Within r2SCAN, Ca3N2 (space group P63/mmc) is found to have an incompressibility of 72 GPa.
Within r2SCAN+rVV10, HgK$_{2}$GeCl$_{6}$ (space group R3, No. 146) is found to have a distance to the convex hull of 66 meV/atom, a cohesive energy of 2.90 eV/atom, a mass density of 3.44 g cm⁻³ and an E$_{form}$ (SOC) of -1.445 eV/atom.
Ga$_{2}$PtCo (space group P4/mmm, No. 123) was studied in r2SCAN, where its magnetization equals 0.22 T and its DOS spin polarization at E$_{F}$ equals 9 %.
Within PBEsol, Tc$_{5}$W$_{2}$Ge$_{2}$ (space group P3m1, No. 156) is found to have an elastic shear modulus of 91 GPa and a Young's modulus of elasticity of 247 GPa.
Within EAM (force field), Zr$_{2}$Mg$_{3}$ (space group R$\bar{3}$m, No. 166) (+2% (0001) biaxial strain) is found to have a softest optical mode frequency at q = 0 (negative if unstable) of 62.47 1/cm.
Within r2SCAN, Ga$_{2}$MgTeO$_{6}$ (space group C2/c, No. 15) is found to have a r2SCAN band gap before spin-orbit correction of 3.45 eV.
Within r2SCAN, GaRu$_{2}$Mg$_{2}$ (space group P4/mbm, No. 127) is found to have a Mg-site V$_{zz}$ of 1.96 ×10²¹ V/m², a η$_{Q}$(Mg) of 0.69, a Mg quadrupolar coupling magnitude of 9.45 MHz, a highest-frequency Mg NQR line of 2.63 MHz, a Ru-site V$_{zz}$ of -7.52 ×10²¹ V/m² and a η$_{Q}$(Ru) of 0.67.
Within r2SCAN, RuHf$_{2}$Si$_{2}$ (space group Immm, No. 71) is found to have a spectral reflectance R(λ) at 450 nm of 43 %, a spectral reflectance R(λ) at 550 nm of 52 %, a spectral reflectance R(λ) at 633 nm of 55 % and a spectral reflectance R(λ) at 650 nm of 56 %.
Within PBEsol, hcp Co (space group P63/mmc) (+1% uniaxial strain along [1-100]) is found to have a softest optical mode frequency at q = 0 (negative if unstable) of 162.0 1/cm.
the Ga$_{2}$Ge$_{2}$O$_{7}$ (010) surface (space group P2$_{1}$/c, No. 14) (9.7 Å thin film) was studied in r2SCAN, where its γ$_{surf}$ equals 1.06 J/m^2.
Within HSE06, ZnHg$_{2}$S$_{3}$ (space group Cmc2$_{1}$, No. 36) is found to have a heat of formation of -0.48 eV/atom.
AuPtPdY (space group Pmmm, No. 47) was studied in r2SCAN, where its incompressibility equals 151 GPa.
Within r2SCAN, HfZr6Bi2 (space group P-62m) is found to have an ε$_{2}$ at 3 eV excluding the intraband (Drude) term of 15 and an ε$_{2}$ at 5 eV excluding the intraband (Drude) term of 12.
Within PBEsol, GeSi$_{5}$ (space group P$\bar{3}$m1, No. 164) (-2% axial strain in the [0001] direction) (remark: doubtful: the gap is so narrow that the bands may be inverted) is found to have a conduction-band effective mass of 0.29 m_0.
The (100) surface of K3Ca12Bi4Se3Br9 (space group Pm-3n) was studied in r2SCAN, where its γ$_{surf}$ equals 0.33 J/m^2.
LiAl(SeO4)2 (space group #12) was studied in r2SCAN, where its electron DOS mass m$_{de}$ equals 0.62 m_0, its effective density of states in the conduction band at room temperature equals 1.2e+19 per cm³, its energy offset of the second conduction band from the first equals 1.01 eV, its hole effective mass m$_{h}$* equals 2.4 m_0, its hole density-of-states effective mass equals 3.4 m_0 and its effective density of states at the valence band edge at room temperature equals 1.6e+20 per cm³.
Tl2SrZnF6 (space group C2/m) was studied in r2SCAN, where its energy offset between the first and second valence bands equals 0.00 eV.
Within r2SCAN, CuVNb (space group P2$_{1}$/m, No. 11) is found to have an incompressibility of 163 GPa.
Within r2SCAN, AlInCa$_{2}$O$_{5}$ (space group Cmc2$_{1}$, No. 36) is found to have an Al quadrupolar coupling magnitude of 6.52 MHz and a highest-frequency Al NQR line of 1.93 MHz.
Ti$_{3}$NbN$_{4}$ (space group Pmmm, No. 47) was studied in r2SCAN, where its calculated bandgap equals 0.00 eV.
Within LDA (VWN), 1T-TaSe$_{2}$ (space group P$\bar{3}$m1, No. 164) (+0.8% axial strain in the [11$\bar{2}$0] direction) is found to have an average DOS within approximately ±0.2 eV of the Fermi level of 0.548 states/eV per atom and an average Fermi velocity of 4.990 10⁵ m/s.
Within LDA, WNi (space group P4/mmm) is found to have a softest optical mode frequency at q = 0 (negative if unstable) of 177.1 1/cm.
Within LDA, AlGa$_{2}$B$_{2}$Sb$_{5}$ (space group Cm, No. 8) (remark: doubtful: the gap is so narrow that the bands may be crossed or inverted) is found to have a calculated direct band gap of 0.214 eV.
The W 4f core level of 2H-WTe$_{2}$ (reference: tungsten, in space group 229) was studied in r2SCAN, where its binding energy below the valence band edge equals 31.37 eV, its core-level ΔE$_{b}$ equals -0.03 eV, its initial-state contribution to the core-level shift equals 0.05 eV and its final-state contribution to the core-level shift equals -0.08 eV.
the ordered Hf$_{0.8}$Ti$_{0.2}$Zn (101) surface (space group P4/mmm, No. 123) (6.3 Å thin film) was studied in BEEF-vdW (remark: doubtful: it includes the strain energy of another functional's geometry), where its γ$_{surf}$ equals 1.94 J/m^2.
Within r2SCAN, interstitial Sn ($\mathrm{Sn_{i}}$) diffusion in rhombohedral TaLiO$_{3}$ (q = +4) (remark: In r2SCAN the search met a form with two or more host atoms on other elements' sites, 2.0 eV under the path's top) is found to have a migration barrier in all three dimensions of 4.02 eV.
the Fm$\bar{3}$m gold (100)/P4/nmm thorium oxysulfide (001) contact was studied in r2SCAN+rVV10 with HSE06 band edges (remark: this method failed a lab check: a barrier's change between two metals on one substrate), where its Schottky barrier to the conduction band equals -0.0655 eV and its Schottky barrier to the valence band equals 1.91 eV.
Within r2SCAN, ScNbC (space group Pmmn) is found to have an elastic constant C$_{11}$ of 283 GPa, an elastic constant C$_{12}$ of 79.3 GPa, an elastic constant C$_{13}$ of 62.6 GPa, an elastic constant C$_{22}$ of 422 GPa, an elastic constant C$_{23}$ of 64.1 GPa and an elastic constant C$_{33}$ of 136 GPa.
Within HSE06, Ti$_{2}$ZnCdLa$_{2}$O$_{9}$ (space group P2$_{1}$/c, No. 14) is found to have a magnetization M of 0.00 μB/atom.
When unstrained TiMgO3 (R-3) is measured, the volume is 10.26 Å³/atom (diffraction). lithium niobate-type TiMgO$_{3}$ (+2% (10$\bar{1}$0) biaxial strain) was studied in r2SCAN, where its volume per atom equals 10.5 Å3/atom.
Hole carriers in Pt$_{3}$Ba$_{2}$O$_{8}$ (space group C2/m, No. 12) was studied in r2SCAN with spin–orbit coupling (remark: The undoped crystal's own electrons and holes change the coefficient by 10 μV/K or more up to 10¹⁸ per cm³ at 900 K, and the second set's often at heavier doping and lower temperature too. Those values hang on the gap, and on giving electrons and holes the same relaxation time. r2SCAN usually makes a gap too narrow. HSE06 gives these bands a gap of 2.56 eV), where its Seebeck coefficient (1e+18 cm⁻³ doping, 600 K) equals 703 uV/K, its Seebeck coefficient (1e+19 cm⁻³ doping, 600 K) equals 504 uV/K, its Seebeck coefficient (1e+20 cm⁻³ doping, 600 K) equals 307 uV/K and its Seebeck coefficient (1e+21 cm⁻³ doping, 600 K) equals 119 uV/K.
Holes in IrSbSe4 (space group C2/m) was studied in r2SCAN with spin–orbit coupling (remark: The undoped crystal's own electrons and holes change the coefficient by 10 μV/K or more up to 10¹⁸ per cm³ at 600 K and up to 10¹⁹ at 900 K, and the second set's often at heavier doping and lower temperature too. Those values hang on the gap, and on giving electrons and holes the same relaxation time. r2SCAN usually makes a gap too narrow. HSE06 gives these bands a gap of 0.95 eV), where its Seebeck coefficient (1e+18 cm⁻³ doping, 600 K) equals 509 uV/K, its Seebeck coefficient (1e+19 cm⁻³ doping, 600 K) equals 416 uV/K, its Seebeck coefficient (1e+20 cm⁻³ doping, 600 K) equals 233 uV/K and its Seebeck coefficient (1e+21 cm⁻³ doping, 600 K) equals 119 uV/K.